{"compound": "LiBS2", "space_group": "I-42d", "method": "r2SCAN+rVV10", "average volume per atom [Å^3/atom]": 14.6}
{"compound": "ZrPt₂Zn", "space_group": "P4/mmm, #123", "method": "SevenNet-0 (machine-learned potential)", "average volume per atom [Å^3/atom]": 16.7}
{"compound": "Ga2GeTe4", "space_group": "C2", "method": "r2SCAN+rVV10", "average volume per atom [Å^3/atom]": 31.7}
{"compound": "GdAu₆Si₂", "space_group": "P4/mmm, #123", "method": "SevenNet-l3i5 (machine-learned potential)", "average volume per atom [Å^3/atom]": 18.7}
{"compound": "Ba₂AgGa₄Ge₃", "space_group": "P4̄m2, #115", "method": "DFT-r2SCAN", "average volume per atom [Å^3/atom]": 23.0}
{"compound": "titanium diselenide", "space_group": "Fd3̄m, #227", "expt.": "TiSe2 (P-3m1): volume = 21.60 Å³/atom (diffraction)", "method": "DFT-r2SCAN", "average volume per atom [Å^3/atom]": 22.6}
{"compound": "AgAu₄Zn₂", "space_group": "I4/mmm, #139", "method": "DFT-r2SCAN", "average volume per atom [Å^3/atom]": 17.8}
{"compound": "Mn₂Fe₅Pt", "space_group": "P4mm, #99", "method": "DFT-PBEsol", "average volume per atom [Å^3/atom]": 11.7}
{"compound": "Bi7AlGe8Te20", "space_group": "P3m1", "method": "r2SCAN+D4", "average volume per atom [Å^3/atom]": 31.1}
{"compound": "Rb₂AuCl", "space_group": "Fm3̄m, #225", "method": "DFT-HSE06", "average volume per atom [Å^3/atom]": 34.8}
{"compound": "V₆GeSi", "space_group": "Pm3̄, #200", "system": "under 6 GPa", "method": "DFT-r2SCAN", "average volume per atom [Å^3/atom]": 12.7}
{"compound": "Ca₂Os₂O₇", "space_group": "C2, #5", "expt.": "Ca2Os2O7 (Imma): volume = 12.22 Å³/atom (diffraction)", "method": "DFT-r2SCAN", "average volume per atom [Å^3/atom]": 12.3}
{"compound": "Ta₂Rh₉Zn", "space_group": "P4/mmm, #123", "method": "DFT-r2SCAN", "average volume per atom [Å^3/atom]": 14.2}
{"compound": "Cu₅RuO₄", "space_group": "C2/m, #12", "method": "DFT-r2SCAN", "average volume per atom [Å^3/atom]": 12.1}
{"compound": "In₂HfN₂", "space_group": "R3̄m, #166", "method": "BEEF-vdW", "average volume per atom [Å^3/atom]": 18.5}
{"compound": "MnCoPd₂Ni₈", "space_group": "I4mm, #107", "method": "DFT-PBEsol", "average volume per atom [Å^3/atom]": 11.3}
{"compound": "LiSr2CuO4", "space_group": "P4/mmm", "method": "SevenNet-l3i5 (machine-learned potential)", "average volume per atom [Å^3/atom]": 13.5}
{"compound": "Sr2Au3In4Bi", "space_group": "P-4m2", "method": "DFT-r2SCAN", "average volume per atom [Å^3/atom]": 26.5}
{"compound": "3R beta-diindium triselenide", "expt.": "volume = 27.85 Å³/atom (diffraction)", "method": "r2SCAN+rVV10", "average volume per atom [Å^3/atom]": 25.5}
{"compound": "BaCu₄P₂", "space_group": "R3̄m, #166", "method": "DFT-r2SCAN", "average volume per atom [Å^3/atom]": 16.6}
{"compound": "ZrTi₂NbN₄", "space_group": "P4/mmm, #123", "method": "DFT-r2SCAN", "average volume per atom [Å^3/atom]": 10.6}
{"compound": "SrGe₂S₃", "space_group": "P3̄m1, #164", "method": "optB88-vdW", "average volume per atom [Å^3/atom]": 23.1}
{"compound": "Sn₃O₂", "space_group": "C222₁, #20", "method": "r2SCAN+rVV10", "average volume per atom [Å^3/atom]": 21.5}
{"compound": "Ca₀.₆₂₅La₀.₃₇₅VO₃", "space_group": "Pnma, #62", "system": "random alloy", "method": "r2SCAN+U", "average volume per atom [Å^3/atom]": 11.3}
{"compound": "WPt₅", "space_group": "P6̄2m, #189", "system": "under 6 GPa", "method": "OFR2", "average volume per atom [Å^3/atom]": 14.8}
{"compound": "TiNbRhAu", "space_group": "P4mm", "method": "DFT-r2SCAN", "average volume per atom [Å^3/atom]": 16.1}
{"compound": "RbKRe2O8", "space_group": "C2/m", "method": "DFT-r2SCAN", "average volume per atom [Å^3/atom]": 18.6}
{"compound": "Ca₄Sn₂SeS₇", "space_group": "Pm, #6", "method": "DFT-r2SCAN", "average volume per atom [Å^3/atom]": 23.3}
{"compound": "VCrTi₂Ta₂C₆", "space_group": "C2, #5", "method": "DFT-r2SCAN", "remark": "doubtful", "average volume per atom [Å^3/atom]": 10.2}
{"compound": "BaNd₂ZnO₅", "space_group": "I4/mcm, #140", "expt.": "volume = 14.72 Å³/atom (diffraction)", "method": "RPBE", "average volume per atom [Å^3/atom]": 15.5}
{"compound": "KPuIrO₆", "space_group": "Imma, #74", "method": "r2SCAN+U", "average volume per atom [Å^3/atom]": 16.4}
{"compound": "Cu₂In", "space_group": "I4/mmm, #139", "method": "DFT-r2SCAN", "average volume per atom [Å^3/atom]": 14.7}